crystal  space group  case  observed  functional  remark  result
LaMnSiN  P4/nmm  -  -  PBEsol  -  mean density of states in a window of roughly ±0.2 eV centred on EF 0.427 states/eV per atom; electron spin polarization in an energy window around EF 23.38 %; arithmetic mean of the Voigt and Reuss shear moduli 64.88 GPa; E_Hill 170.1 GPa; C11 193.9 GPa; C12 137.8 GPa
Mg₂Pt₂Al  Immm, no. 71  -  -  r2SCAN  -  Fermi-level density of states 0.29 per eV per atom
tetracobalt nitride (Co₄N)  Pm3̄m, no. 221  +1.6% isotropic strain within the (001) plane  -  PBEsol  -  magnetization M 1.25 μ_B/atom
CaAg₅In₇  Imm2, no. 44  -  -  r2SCAN  -  Ag–In nearest-neighbor distance 2.85 Å; nearest-neighbour spacing d(Ag–Ag) 2.89 Å; nearest-neighbour spacing d(In–In) 2.99 Å; Ca–In nearest-neighbor distance 3.38 Å
FeH₁₀C₈O₁₂  P1̄, no. 2  -  -  r2SCAN+U+rVV10  -  energy above the convex hull 195 meV/atom; ρ_calc 2.11 g/cm³
LaHfPd₄Al₂  P6̄m2, no. 187  -  -  r2SCAN  -  plasma frequency 4.17 eV; vF,rms 4.24 ×10⁵ m/s; product of resistivity and mean free path 13.6 ×10⁻¹⁶ Ω m²; smallest principal plasma frequency 2.49 eV; ωp,max 4.79 eV; resistivity × MFP along the best axis 10.6 ×10⁻¹⁶ Ω m²
Pd₇SnSi₂  I4/mmm, no. 139  -  -  r2SCAN  -  interband contribution to ε2 at 0.5 eV 71; interband contribution to ε2 at 0.75 eV 36; interband contribution to ε2 at 1 eV 23; interband contribution to ε2 at 1.25 eV 21; interband contribution to ε2 at 1.5 eV 21; interband contribution to ε2 at 2 eV 18
Y3Rh4P4  Immm  -  -  r2SCAN  -  N_4d(EF) of Y in states/(eV·Y atom) 0.31; N_4d(EF) of Rh in states/(eV·Rh atom) 0.48; N_3p(EF) of P in states/(eV·P atom) 0.24
TaNbC2  R3m  -  -  PBEsol  -  C33 676.5 GPa; C44 217.8 GPa; orientationally averaged unscreened plasma frequency 1.548 eV; basal-plane Drude plasma energy ħω_p 1.762 eV; c-axis Drude plasma frequency 0.988 eV; direction-averaged ρλ 88.96 10⁻¹⁶ Ω m²
CrCmTeO₆  P3̄1c, no. 163  -  -  r2SCAN+U shifted to the HSE06 gap  -  refractive index for 589 nm light polarised normal to the c axis 2.03; real part of the refractive index for E ∥ c at 589 nm 1.97
Hg₂SnSiAs₄  I4̄, no. 82  -  -  r2SCAN+rVV10  -  n(As 4s) per atom summed over filled states 1.7; occupied As 4s band center relative to the Fermi level -11.12 eV; n(As 4p) per atom summed over filled states 3.9; occupied As 4p band center relative to the Fermi level -3.17 eV
P-3m1 CaZn2As2(0001) on Fm-3m HfO2(111)  -  -  -  r2SCAN+rVV10 with HSE06 band edges  -  valence band step from HfO₂ to CaZn₂As₂ 4.15 eV; conduction band step from HfO₂ to CaZn₂As₂ -0.0679 eV
octachlorotrisilane (Si₃Cl₈)  F4̄3c, no. 219  -  -  r2SCAN+rVV10  -  elastic constant C11 17.6 GPa; elastic constant C12 4.4 GPa; elastic constant C44 5.2 GPa
MoVTe₄  P3̄m1, no. 164  neutral molybdenum on the tellurium site (Mo_Te) (site 3 of 4), 36-atom simulation cell  -  PBEsol+DMFT  -  highest long-lived on-site d-electron moment in the paramagnetic (PM) phase 0.851 μ_B; max. instantaneous d moment 2.059 μ_B
film of cubic InP(110) on orthorhombic BaTiO₃(100), lattice match 2  -  -  -  r2SCAN+rVV10 with HSE06 band edges  -  valence band step from BaTiO₃ to InP 2.04 eV; conduction band step from BaTiO₃ to InP -0.0892 eV
SrCaScGaO5  Cm  -  -  HSEsol  -  E_f -3.01 eV/atom
BiMn₄Se₈  R3̄m, no. 166  -  -  r2SCAN+rVV10  -  Vzz at the Bi nucleus -2.78 ×10²¹ V/m²; asymmetry parameter η of the Bi EFG tensor 0.00; absolute value of the nuclear quadrupole coupling constant of bismuth 28.3 MHz; max. NQR freq. (Bi) 4.72 MHz
V₃Pt  Pm3̄m, no. 221  -  volume = 15.04 Å³/atom (diffraction)  r2SCAN  -  cell volume per atom 13.8 Å^3/atom
ZnP2S6  C2/c  N on S's site, site 8f at 0.15 0.44 0.58, in the growth that favours it most  -  r2SCAN with HSE06 band edges  further charges may be stable  formation energy for EF in the middle of the band gap 1.12 eV
Co7Pb  I4/mmm  -  -  PBEsol  -  aggregate shear-wave velocity VS 2.502 km s⁻¹; Debye characteristic temperature from elastic data 367.4 K
SrGaAlS₄  P4/nbm, no. 125  substitutional nitrogen on the sulfur site (NS)  -  HSE06  -  (0/−) CTL above the VBM 1.42 eV; (0/−) CTL below the CBM 2.33 eV
CV2  Pbcn  (001) surface, 5.0 Å film  -  r2SCAN+D3(BJ)  -  work function φ 3.58 eV
CaNi₂Al₃  Cmcm, no. 63  -  -  r2SCAN  -  mean net atomic charge of Ca from Bader analysis 1.33 e; mean net atomic charge of Ni from Bader analysis -2.39 e; mean net atomic charge of Al from Bader analysis 1.15 e
YMnF₇  P2₁/c, no. 14  -  -  r2SCAN+U and HSE06  -  position of the strongest infrared absorption band 608 cm^-1; highest infrared intensity among the vibrational modes 755 km/mol; IR intensity summed over all modes 3684 km/mol; wavenumber of the highest-lying longitudinal polar phonon 729 cm^-1